Task: estimate the r²SCAN result for Cu2PdZn [I-4m2, #119].
Answer: electrons per atom (filled shells, Pd 4d) 9.5, band centre from the Fermi level (filled shells, Pd 4d) -3.34 eV, electrons per atom (filled shells, Cu 3d) 9.8, band centre from the Fermi level (filled shells, Cu 3d) -2.92 eV, electrons per atom (filled shells, Zn 3d) 10 and band centre from the Fermi level (filled shells, Zn 3d) -7.52 eV

Q: What does r²SCAN give for Br4ORbV [C2, #5] (remark: doubtful)?
A: The hole mass (harmonic mean over directions) is 4.977 m_e.

Task: estimate the r²SCAN+rVV10 with HSE06 band edges result for a vacant oxygen site (VO) in stannic iodate [P-1, #2] (2i site, fractional coordinates 0.27, 0.14, 0.55, in equilibrium with the competing phases the host would decompose into) (remark: further charges may be stable).
Answer: formation energy with Fermi level at valence band top (charge +2) -1.74 eV, formation energy with Fermi level at valence band top (charge +1) 0.17 eV and formation energy with Fermi level at valence band top (charge 0) 1.77 eV

Q: What does r²SCAN give for AlNiO6Te [P4_2nm, #102]?
A: The mean field temperature is 97 K and the Curie Weiss temperature is -107 K.

Q: What does r²SCAN give for In2LaNi2 [C2/m, #12]?
A: The reflectance (450 nm) is 47 %, the reflectance (550 nm) is 49 %, the reflectance (633 nm) is 51 % and the reflectance (650 nm) is 52 %.

Q: What does r²SCAN+rVV10 give for P63/mmc Zr(10-11) on I-42d CuAlS2(101) (remark: this method failed a lab check: work of separation)?
A: The work of separation is 2.36 J/m².

Task: estimate the PET-MAD-S 1.6 (machine-learned potential) result for AlPt3 [Pm-3m, #221].
Answer: formation energy -0.73 eV per atom
Measurements on AlPt3 (P4/mbm) find a formation enthalpy of -280 kJ/mol (quoted from the de Boer 1988 and Pretorius 1991 compilations).

Task: estimate the PBEsol result for barium dioxide [Cmcm, #63].
Answer: volume 19.9 Å³ per atom
In the lab, BaO2 (I4/mmm) shows a volume of 16.33 Å³/atom (diffraction).

Task: estimate the r²SCAN result for AlMgY [Imma, #74].
Answer: resistivity times mean free path along worst axis 17.5 ×10⁻¹⁶ Ω m²

Task: estimate the HSE06 result for MoNbTaW [Cmm2, #35].
Answer: density of states within about 0.2 eV of the Fermi level 0.595 states/eV per atom and mean Fermi velocity 6.712 10⁵ m/s

Task: estimate the r²SCAN with spin–orbit coupling result for As2Hf2O9 [C2/m, #12].
Answer: valence spin splitting 0.00 meV, valence spin splitting coefficient α 0.00 eV Å, conduction spin splitting 0.00 meV and conduction spin splitting coefficient α 0.00 eV Å

Task: estimate the r²SCAN result for Ca2Pt6Sb [C2/m, #12].
Answer: nearest neighbours (Pt–Sb) 2.59 Å and nearest neighbours (Ca–Pt) 2.99 Å